Formula & Space group & Case & Method & Remark & Result & observed \\
\hline
chalcopyrite AgGaSe2 & - & +1.6% axial strain in the [110] direction & optB86b-vdW & - & energy relative to the unstrained cell 0.932 meV/atom; uniaxial stress, positive in tension 0.756 GPa & - \\
Ti8PdAg3 & P4/mmm & - & DFT (r2SCAN) & - & states at the Fermi level 0.54 per eV per atom & - \\
SeS2 & P1 & - & r²SCAN+rVV10 & - & volume 27.3 Å³ per atom & - \\
IrCu2Ni & I4/mmm & -2.4% biaxial strain in the (100) plane, other dimensions held & PBEsol+DMFT & - & largest lasting moment of a d shell in the paramagnet 0.236 μB; largest instantaneous moment of a d shell 1.017 μB; mass enhancement of the quasiparticles 1.291 & - \\
β-cristobalite O2Si & I-42d & - & GLLB-SC & - & electron effective mass 0.60 electron masses & O2Si (amorphous): electron mass = 0.5 m_e (film, tunnelling effective mass, thermally grown thin oxide, Fowler-Nordheim tunnelling) \\
SrY2O4 & Pnma & N on O's site, site 4c at 0.29 0.25 0.82 & hybrid DFT (HSE06) & further charges may be stable & emission width at 300 K (electron capture at charge 0) 0.61 eV & - \\
I3Pu & Cmcm & - & r²SCAN+rVV10 & - & nearest neighbours (Pu–I) 3.12 Å & - \\
Mg2MnO6Ta & P1 & - & r²SCAN+U & - & switching barrier upper bound 69.4 meV/atom & - \\
PX-phase O3PbTi & - & point defect H_i & DD-RSH-CAM & - & transition level above valence band (+1/0) 3.23 eV; transition level below conduction band (+1/0) 1.11 eV; transition level above valence band (0/-1) 4.04 eV; transition level below conduction band (0/-1) 0.30 eV & - \\
CuMgO2 & Cmme & - & DFT (r2SCAN) & - & energy above hull 38 meV/atom; cohesive energy 4.66 eV/atom; density 5.28 g/cm³ & - \\
CsGaCl4 & Pnma & - & r²SCAN+rVV10 and r²SCAN & - & strongest infrared line 363 cm-1; strongest infrared line's intensity 160 km/mol; total infrared intensity 637 km/mol; highest polar longitudinal frequency 405 cm-1 & - \\
AsGaIn4Sb4 & I-4m2 & - & mBEEF & - & formation energy -0.20 eV per atom & - \\
Pb2Se3Tl2(110) slab & C2/m & 12.4 Å slab & hybrid DFT (HSE06) & - & surface electron affinity 3.27 eV & - \\
Bi2Ca3O & Pbam & - & DFT (r2SCAN) & - & density 5.70 g/cm³; energy above competing phases 118 meV/atom; cohesive energy 3.86 eV/atom; states at Fermi level 0.25 per eV per atom & - \\
2H-WSe2 & P63/mmc & +6.75% shear strain between [1-100] and [11-20] & r²SCAN+D3(BJ) & without LO-TO splitting & highest zone-center phonon 311 cm⁻¹ & unstrained WSe2 (P63/mmc): highest zone-centre phonon = 310 cm⁻¹ (resonant Raman scattering) \\
InMnRh2 & P4/mmm & (001) biaxial strain, ε = -2% & r²SCAN+SOC & - & magnetic moment 1.15 μB per atom & - \\
amorphous Al2O3 & - & Sc on Al's site & hybrid DFT (HSE06) & this method failed its lab check; a learned potential made the glass; often metastable & standard deviation over sites of the transition level above valence band (0/-1) 0.27 eV & - \\
AlCuZr & P63/mmc & - & DFT-LDA & - & volume 16.0 Å³ per atom & - \\
PtRu5Sc6 & Immm & - & DFT (r2SCAN) & - & reflectance (450 nm) 38 %; reflectance (550 nm) 44 %; reflectance (633 nm) 43 %; reflectance (650 nm) 42 % & - \\
La3Pt2Zn4 & C2/m & - & DFT (r2SCAN) & - & permittivity at 633 nm (ε1) -12; permittivity at 633 nm (ε2) 10 & - \\
SbSeSn & R-3m & - & r²SCAN+rVV10 & - & energy above hull 57 meV/atom; cohesive energy 3.25 eV/atom; density 5.93 g/cm³; formation energy with spin-orbit coupling -0.257 eV/atom & - \\
C8H15N3O3S & P-1 & - & r²SCAN+rVV10 & - & electron mass (at 4° from the normal to the bc plane) 4.6 m_e; electron mass (at 4° from b) 10 m_e; electron mass (at 4° from the normal to the ab plane) 35 m_e & - \\
Ca3In4O9 & R32 & - & hybrid DFT (HSE06) & - & formation energy -2.10 eV per atom & - \\
Br2Ce2Sb & P-3m1 & - & r²SCAN+rVV10 & - & calculated band gap 0.00 eV & - \\
CuGeRh & P4/nmm & - & DFT (r2SCAN) & - & formation energy -0.32 eV per atom & - \\
Cu6TiTaS8 & P-4m2 & - & DFT (r2SCAN) & - & colour CIELAB (L*) 54; colour CIELAB (a*) 2; colour CIELAB (b*) -13; colour CIELAB (C*) 13 & - \\
C13H13NO2 & P21 & - & r²SCAN+rVV10 & - & gap slope with pressure -80.2 meV/GPa; calculated gap slope with log volume 0.97 eV; calculated least direct gap slope with log volume 0.90 eV; hydrostatic bulk modulus 12.0 GPa & - \\
As2K4Zn & R-3m & point defect Li_Zn & r²SCAN+rVV10 with HSE06 band edges & further charges may be stable & transition level above valence band (0/-1) 1.01 eV; transition level below conduction band (0/-1) 0.42 eV & - \\
C10H14Cl2CoN2O2 & P-1 & - & r²SCAN+rVV10 & - & field gradient Vzz (Cl) 6.46 ×10²¹ V/m²; field gradient's asymmetry (Cl) 0.72; quadrupole coupling size (Cl) 12.8 MHz; highest NQR line (Cl) 6.91 MHz & - \\
C26H16CuN4O4 & P-1 & - & r²SCAN+rVV10 shifted to the HSE06 gap & - & refractive index at long wavelengths 1.79; electronic permittivity 3.19; refractive index at 589 nm 1.83; birefringence at long wavelengths 0.325; birefringence at 589 nm 0.359; Abbe number 23 & - \\
rock-salt BaO & Fm-3m & point defect Cu_i & the study of a defect (r²SCAN, against HSE06's band edges) & - & defect's formation energy in mid-gap, under the growth that favours it 2.47 eV; interstitial's formation energy in mid-gap, from its element 2.47 eV & - \\
Cu2FeGeSe4 & I-42m & - & DFT (r2SCAN) & - & mean Bader charge (Cu) 0.43 e; mean Bader charge (Fe) 0.93 e; mean Bader charge (Ge) 0.94 e; mean Bader charge (Se) -0.68 e & - \\